r2SCAN with HSE06 band edges predicts that a substitutional nitrogen impurity at the oxygen site in AgMgAsO₄ [I-4, no. 82] (remark: further charges may be stable) has a unpaired electrons (charge 0) of 1 and a unpaired electrons (charge -1) of 0.00.
HSE06 + SOC predicts that hole carriers in K₅AuP₂ [P6₃/mmc, no. 194] has a Seebeck coefficient at 300 K (doping 1e+18 per cm³) of 752 μV/K, a Seebeck coefficient at 300 K (doping 1e+19 per cm³) of 554 μV/K, a Seebeck coefficient at 300 K (doping 1e+20 per cm³) of 355 μV/K and a Seebeck coefficient at 300 K (doping 1e+21 per cm³) of 156 μV/K.
Measurements on PtMn (tetragonal, P4/mmm) find an ordered moment of 4.3 μB (for Mn, 290 K). HSE06 gives PtMn [Pm-3m, no. 221] (remark: not the ground state) a density of states within about 0.2 eV of the Fermi level of 0.345 states/eV per atom, a spin polarisation near the Fermi level of -23.29 % and a largest spin moment on one atom of 4.347 μB.
r2SCAN predicts that Nb₁₄MoRh [P4/mmm, no. 123] has a resistivity times mean free path along worst axis of 6.85 ×10⁻¹⁶ Ω m².
r2SCAN+U gives TlSr₂FeO₅ [Cmc2₁, no. 36] a hole mass (along c) of 1.3 m_e, a hole mass (along a) of 3.2 m_e and a hole mass (along b) of 29 m_e.
at 0 K, r2SCAN gives LaInP₂S₆ [P2₁, no. 4] a largest clamped Pockels coefficient r of 4.16 pm/V, a clamped n³r in the best direction of 57.0 pm/V and a largest clamped n³r over the permittivity along the field of 4.10 pm/V.
r2SCAN with HSE06 band edges gives a titanium self-interstitial in ordered Hf₀.₈₇₅Ti₀.₁₂₅O₂ [P1, no. 1] (remark: further charges may be stable) a unpaired electrons (charge +4) of 0.00 and a unpaired electrons (charge +3) of 1.
r2SCAN+rVV10 gives DyCo(CN)₆·4H₂O [Cmcm, no. 63] a bulk over shear modulus of 2.81, a longitudinal sound speed of 5.09 km/s, a transverse sound speed of 2.50 km/s, a mean sound speed of 2.81 km/s, a Debye temperature of 370 K and a minimum lattice thermal conductivity of 1.1 W/(m K).
r2SCAN+rVV10 predicts that GdPoCl [P4/nmm] has a field gradient Vzz (Gd) of -1.69 ×10²¹ V/m², a field gradient's asymmetry (Gd) of 0.02, a quadrupole coupling size (Gd) of 52.0 MHz, a highest NQR line (Gd) of 26.0 MHz, a field gradient Vzz (Po) of -15.9 ×10²¹ V/m² and a field gradient's asymmetry (Po) of 0.01.
PET-OMat-S (machine-learned potential) predicts that K₂LiAgBr₂Cl₂ [Pmm2, no. 25] has a bulk modulus of 18 GPa.
r2SCAN+rVV10 gives BiCrSe₃ [P2₁/m, no. 11] (600 K) a lattice thermal conductivity (a) of 2.6 W/(m K), a lattice thermal conductivity (b) of 3.5 W/(m K) and a lattice thermal conductivity (c) of 0.52 W/(m K).
r2SCAN predicts that a substitutional germanium impurity at the silicon site paired with oxygen at an interstitial site in beta-Si₃N₄ (remark: the host may rearrange around Ge_Si–O_i(-2)) has a transition level above valence band (0/-2) of 1.68 eV.
PBEsol predicts that HfAg₂In [P2/m, no. 10] has a volume of 19.2 Å³/atom.
r2SCAN+rVV10 gives Y₅Ge₃ (0001) covered by Ag (111) a work of separation of 1.87 J/m², a shortest distance across of 2.66 Å and a contact potential of 2.14 eV.
r2SCAN+rVV10 predicts that C34H35N3O2 [P1] has an energy above hull of 165 meV/atom, a cohesive energy of 5.00 eV/atom and a density of 1.32 g/cm³.
vdW-DF-C09 gives HfSb2 [I4/mcm] an energy of formation of -0.45 eV/atom.
r2SCAN gives β-Mg₂V₂O₇ (-3% isotropic strain within the (010) plane) a theoretical smallest direct gap of 3.101 eV.
HSE06 + SOC predicts that hole carriers in TiS₂ [P6₃mc, no. 186] has a Seebeck coefficient at 900 K (doping 1e+18 per cm³) of 178 μV/K, a Seebeck coefficient at 900 K (doping 1e+19 per cm³) of 349 μV/K, a Seebeck coefficient at 900 K (doping 1e+20 per cm³) of 232 μV/K and a Seebeck coefficient at 900 K (doping 1e+21 per cm³) of 94 μV/K.
HSE06 predicts that a substitutional gallium impurity at the aluminum site paired with a substitutional nitrogen impurity at the oxygen site in θ-Al₂O₃ [C2/m, no. 12] (remark: shallow levels aren't counted) has a highest stable charge of 3 e and a lowest stable charge of -1 e.
r2SCAN+rVV10 predicts that SrCaSi (101) covered by SiTe₂ (01-11) has a shortest distance across of 2.30 Å and an interface dipole of 1.42 eV.
When GeS (Pnma) is measured, the refractive index is 3.5 (single crystal, 298 K, zero-frequency limit, electronic part only) and the electronic permittivity is 14.8 (along c). r2SCAN+rVV10 shifted to the HSE06 gap gives GeS [I4/m, no. 87] a refractive index at long wavelengths of 2.84, an electronic permittivity of 8.08, a refractive index at 589 nm of 3.25, a birefringence at long wavelengths of 0.163, a birefringence at 589 nm of 0.358 and an onset of direct absorption at 1 per μm of 2.27 eV.
r2SCAN predicts that PdTi₆N₄ [Cmcm, no. 63] has an energy of formation of -1.57 eV/atom.
In the lab, Zn2GeO4 (hexagonal, R-3) shows a density of 4.82 g/cm³. r2SCAN gives cubic spinel Zn₂GeO₄ an energy above hull of 44 meV/atom, a cohesive energy of 4.31 eV/atom and a density of 6.15 g/cm³.
r2SCAN predicts that stannite Cu₂ZnGeS₄ (remark: signs depend on the cell's orientation) has a second-harmonic coefficient (d14) of -45.6 pm/V.